Compound & Space group & Case & Method & Result & measured \\
\hline
tetragonal In$_2$SiTe & I$\bar{4}$2d, No. 122 & - & r2SCAN+rVV10 & vibrational free energy (50 K) 27 meV/atom; vibrational free energy (100 K) 21 meV/atom; vibrational free energy (200 K) -5 meV/atom; vibrational free energy (298 K) -41 meV/atom; vibrational free energy (600 K) -194 meV/atom; vibrational free energy (1000 K) -458 meV/atom & - \\
monoclinic NiTi(PO$_4$)$_2$ & C2/m, No. 12 & - & r²SCAN & shear modulus 72 GPa; Young's modulus 174 GPa & - \\
scheelite-type calcium molybdenum oxide & I4$_1$/a, No. 88 & (001) face, 5.7 Å film & PBEsol & computed smallest direct gap 3.650 eV & bulk CaMoO4 (I41/a): band gap 4.76 eV (single crystal, optical absorption edge) \\
FeIr3Al2 & P4/mmm & - & r²SCAN & absorption of a small sphere in water (400 to 700 nm) 10 μm²/μm³; absorption of a small sphere in water (700 to 1350 nm) 5.6 μm²/μm³ & - \\
MgLa2Cu3Zn4 & P-4m2 & - & HSE06 & density of states within about 0.4 eV of the Fermi level 0.618 states/eV per atom & - \\
interface of GaSb with In$_{0.1875}$Ga$_{0.8125}$As$_{0.25}$Sb$_{0.75}$ on GaSb(110) & - & - & HSE06+SOC & electron barrier from the first layer into the second -0.380 eV; hole barrier from the first layer into the second 0.094 eV; computed first layer's gap 0.593 eV; computed second layer's gap 0.308 eV & - \\
cubic Pd$_2$CuZn & Fm$\bar{3}$m, No. 225 & - & r²SCAN & nearest neighbours (Pd–Cu) 2.60 Å; nearest neighbours (Pd–Zn) 2.60 Å & - \\
Fe$_{0.75}$Mo$_{0.25}$ & Im$\bar{3}$m, No. 229 & randomly substituted solid solution & r²SCAN & volume 13 Å³/atom & - \\